Hf8C3As2N3 in P-3m1, O substituting for N (site 1 of 2), 11.1% O by r²SCAN => lattice constant a 3.331 Å, c 22.76 Å, average bond length at the dopant site (6 nearest neighbors) 2.411 Å, atomic volume change ΔΩ/Ω<sub>0</sub> 0.222 %
monoclinic CoTi<sub>2</sub>As in P2<sub>1</sub>/m by r²SCAN => bulk modulus 147 GPa
ZnSiAs<sub>2</sub> (110) covered by AlSb (110) by r2SCAN+rVV10 with HSE06 band edges => valence band offset E<sub>v</sub>(AlSb) − E<sub>v</sub>(ZnSiAs<sub>2</sub>) -0.09 eV, conduction band offset E<sub>c</sub>(AlSb) − E<sub>c</sub>(ZnSiAs<sub>2</sub>) -0.23 eV
orthorhombic Sn<sub>3</sub>Os<sub>4</sub>Ru<sub>4</sub>W<sub>12</sub>Ta<sub>4</sub>Ti<sub>3</sub> in Amm2 by r²SCAN => net magnetization 0.00 μB per atom
tetragonal SnMg<sub>7</sub> in I4/mmm, substitutional In impurity at the Sn site, 1 in every 9 substituted by GGA-PBEsol => substitution energy E<sub>sub</sub> 0.23 eV
monoclinic Ga<sub>2</sub>Ca<sub>3</sub>P<sub>4</sub> in C2/c, n-type carriers by r2SCAN + SOC => S (600 K, doping 1e+18 cm⁻³) -711 μV/K, S (600 K, doping 1e+19 cm⁻³) -514 μV/K, S (600 K, doping 1e+20 cm⁻³) -322 μV/K, S (600 K, doping 1e+21 cm⁻³) -150 μV/K
orthorhombic AlAuHf<sub>2</sub> in Amm2 by r²SCAN => unscreened free-carrier plasma energy ħω_p 4.19 eV, minimum unscreened ħω_p over polarizations 2.84 eV, lowest plasmon frequency 15.15 eV, −ε′/ε″ (633 nm) 0.01, opaque-surface solar absorptance α<sub>sol</sub> 46 %, VLT (10 nm film) 35 %
LaTe (100)/Sr<sub>4</sub>As<sub>2</sub>O (101) by r2SCAN+rVV10 with HSE06 band edges (remark: this method failed a lab check: a barrier's change between two metals on one substrate) => Schottky barrier Φ<sub>n</sub> 0.30 eV, Schottky barrier Φ<sub>p</sub> 1.45 eV
monoclinic KDy(C<sub>2</sub>O<sub>4</sub>)(SO<sub>4</sub>)·H<sub>2</sub>O in P2<sub>1</sub>/c by r2SCAN+rVV10 => single-crystal elastic constant C46 4.5 GPa
tetragonal MgLi<sub>6</sub>O<sub>4</sub> in P4<sub>2</sub>/nmc by r²SCAN => in-plane electron effective mass m*<sub>ab</sub> 0.68 m_e, electron effective mass m<sub>e</sub>* along the c direction 0.64 m_e
tetragonal CdTm<sub>2</sub>Ge<sub>2</sub> in P4/mbm by HSE => electrical conductivity per relaxation time σ/τ of the undoped material at room temperature 220 ×10¹⁸ per Ω m s, electrical conductivity per relaxation time σ/τ of the undoped material at 600 K 220 ×10¹⁸ per Ω m s, electrical conductivity per relaxation time σ/τ of the undoped material at 900 K 220 ×10¹⁸ per Ω m s
cubic BiAlY<sub>4</sub> in F-43m by r²SCAN => formation enthalpy -0.49 eV per atom
hexagonal Al<sub>2</sub>In<sub>3</sub>Ti<sub>3</sub> in P-62m by HSE => lowest ω<sub>opt</sub>(Γ) (< 0 if imaginary) 78.09 cm^-1
orthorhombic hafnium dioxide (HfO<sub>2</sub>) in Pmn2<sub>1</sub> by HSE06+BSE => lowest direct exciton binding energy 0.771 eV, energy of the lowest optically active exciton 5.208 eV, n(589 nm) with excitonic effects 2.175 [observed: HfO2 (phase not stated): refractive index = 1.95 (infrared)]
Ca5Ge3O11 in P-1, self-trapped electron by r²SCAN => stabilisation energy of the self-trapped state 0.88 eV, level depth from the CBM (E<sub>CBM</sub> − E) 3.10 eV, energy cost of the lattice distortion 2.22 eV
rhombohedral GaCu<sub>2</sub>Sr in R-3m by r²SCAN => mean atomic volume 20.7 Å3/atom [observed: volume = 20.96 Å³/atom (diffraction)]
tetragonal GaHg<sub>2</sub>AgTe<sub>4</sub> in I-4 by r2SCAN+rVV10 => Λ<sub>50</sub> at room temperature (phonon BTE, r2SCAN) 28.3 nm, relative weight of four-phonon processes in the scattering of heat-conducting phonons at room temperature (r2SCAN Boltzmann transport) 35.4 %
CsSi2BO6 in I41/acd by r²SCAN => bulk modulus 94 GPa
monoclinic AlIn<sub>2</sub>Ag<sub>8</sub> in C2/m by r²SCAN => absorptive part of the interband relative permittivity at 0.5 eV 74, absorptive part of the interband relative permittivity at 0.75 eV 49, absorptive part of the interband relative permittivity at 1 eV 32, absorptive part of the interband relative permittivity at 1.25 eV 23, absorptive part of the interband relative permittivity at 1.5 eV 17, absorptive part of the interband relative permittivity at 2 eV 14
BaSrCu2S2F2 in P4mm by r²SCAN => formation enthalpy -2.29 eV per atom
orthorhombic Ba<sub>2</sub>Ge in Pnma by r²SCAN => m<sub>h</sub>* (∥ b) 0.22 m_e, effective hole mass parallel to a 1.1 m_e, hole effective mass along c 1.2 m_e
RbLiBeTe2 in I-4m2 by r2SCAN+rVV10 => EFG V<sub>zz</sub> (Te) -25.2 ×10²¹ V/m², η of the EFG at Te 0.88
triclinic SnTiNb<sub>2</sub>S<sub>8</sub> in P-1, under uniaxial strain of -1.5% in the [001] direction by r2SCAN+D3(BJ) => lowest ω<sub>opt</sub>(Γ) (< 0 if imaginary) 45.31 cm^-1
monoclinic BaSbAuTe<sub>3</sub> in P2<sub>1</sub>/m by PET-OMAD-S (machine-learned potential) => bulk modulus 29 GPa
InAl2N2P in Cm, neutral P interstitial, 36-atom cell by HSE => calculated width of the largest electronic gap close to E<sub>F</sub> 0.673 eV, calculated electronic gap between occupied and empty levels 0.000 eV
monoclinic Ni<sub>6</sub>PtPd<sub>3</sub> in Pm, Pm site ordering, fraction of unlike pairs = 54% by PBEsol+DMFT => largest persistent d-electron local moment in the paramagnet 0.550 μB, instantaneous d-shell moment (maximum over sites) 1.060 μB, quasiparticle mass enhancement 2.661
Al2PN in I-42d by r²SCAN => shear modulus 78 GPa, elastic modulus (E) 196 GPa
monoclinic Pt<sub>2</sub>Rh<sub>5</sub>Mo<sub>2</sub> in C2/m by r²SCAN => ε<sub>1</sub> at 633 nm -16, imaginary part of the relative permittivity at 633 nm 47
tetragonal Ru<sub>3</sub>WSi<sub>2</sub> in P4/mmm by r²SCAN => bulk modulus 303 GPa
monoclinic InAuAs<sub>2</sub> in P2/m by r²SCAN => DOS at E<sub>F</sub> with SOC 0.37 per eV per atom
cubic PdCeRa<sub>2</sub>O<sub>6</sub> in Fm-3m by r²SCAN => average QTAIM charge of Ra 1.62 e, average QTAIM charge of Ce 2.26 e, average QTAIM charge of Pd 1.48 e, average QTAIM charge of O -1.16 e
SrCu2Al in R3m by r²SCAN => 3d-projected electron count per Cu site in the occupied bands 9.8, occupied Cu 3d band center relative to the Fermi level -3.17 eV, 3p-projected electron count per Al site in the occupied bands 3.1, occupied Al 3p band center relative to the Fermi level -2.30 eV